Simulation summary

Hg4RbY in P6/mmm was studied in r2SCAN, where its intrinsic resistivity at 300 K equals 69.0 μΩ cm.
Be4NiTi in P-6m2 was studied in r2SCAN, where its intrinsic resistivity at 300 K equals 27.8 μΩ cm.
CaCu5 in P6/mmm was studied in PBEsol, where its intrinsic resistivity at 300 K equals 5.5 μΩ cm.
CuIn2Ni3 in P-6m2 (in the Ni3AgIn2 lattice) was studied in PBEsol, where its intrinsic resistivity at 300 K equals 14.9 μΩ cm.
Al2CuNiSi2 in P-4m2 was studied in PBEsol, where its intrinsic resistivity at 300 K equals 5.5 μΩ cm.
AlB2-type B2Sc was studied in PBEsol, where its intrinsic resistivity at 300 K equals 7.8 μΩ cm. In the lab, it shows a resistivity of 55 μΩ cm.
Within PBEsol, half-Heusler BiNiZr is found to have an intrinsic resistivity at 300 K of 50.4 μΩ cm.
PtRu3 in P-6m2 was studied in PBEsol, where its intrinsic resistivity at 300 K equals 10.1 μΩ cm.
Within r2SCAN, NaCl-type LaS (biaxially strained by +3% in the (001) plane, cell otherwise fixed) is found to have an intrinsic resistivity at 300 K of 24.8 μΩ cm. Experiment gives unstrained LaS (Fm-3m) a resistivity of 25 μΩ cm (295 K).
Within PBEsol, hcp Lu (+2% biaxial strain parallel to (0001)) is found to have an intrinsic resistivity at 300 K of 36.6 μΩ cm. Experiment gives unstrained Lu (P63/mmc) a resistivity of 58.2 μΩ cm (polycrystal, 295 K, handbook value).
Within PBEsol, LuAuGe in P63mc (remark: doubtful) is found to have an intrinsic resistivity at 300 K of 69.6 μΩ cm. As measured, LuAuGe (P63mc) has a resistivity of 90 μΩ cm (polycrystal, 300 K).
WC-type NNb in P-6m2 (under 1.5 GPa) was studied in PBEsol (remark: doubtful), where its intrinsic resistivity at 300 K equals 29.7 μΩ cm. Experimentally, NNb (fcc, Fm-3m) at ambient pressure has a resistivity of 78 μΩ cm.
CN2TaW2 in P-6m2 was studied in r2SCAN, where its intrinsic resistivity at 300 K equals 17.4 μΩ cm.
Within PBEsol, fcc Ca in Fm-3m (+1% biaxial strain in the (111) plane) is found to have an intrinsic resistivity at 300 K of 9.2 μΩ cm. When unstrained Ca (fcc, Fm-3m) is measured, the resistivity is 3.6 μΩ cm (295 K).
Within PBEsol, NiAs-type PbPt is found to have an intrinsic resistivity at 300 K of 15.6 μΩ cm.
FSr in P4/nmm was studied in r2SCAN, where its intrinsic resistivity at 300 K equals 7.4 μΩ cm.